{"formula": "LuB3C", "sg": "Cmmm", "xc": "r²SCAN", "ρ_calc [g/cm3]": 6.85, "cohesive energy [eV/atom]": 6.49, "DOS at the Fermi level [per eV per atom]": 0.22}
{"formula": "tantalum phosphide", "sg": "I4₁md, no. 109", "case": "at a pressure of 8 GPa", "observed": "TaP (I41md) at ambient pressure: bulk modulus = 225 GPa (synchrotron XRD in a diamond anvil cell)", "xc": "PET-OMAD-S (machine-learned potential)", "bulk modulus [GPa]": 236}
{"formula": "AgTe₂", "sg": "P2₁/c, no. 14", "xc": "r2SCAN+rVV10", "E_f [eV/atom]": -0.01}
{"formula": "Na₄Al₃Si₃O₁₂Cl", "sg": "P4̄3n, no. 218", "xc": "r²SCAN", "theoretical lowest direct bandgap [eV]": 5.41}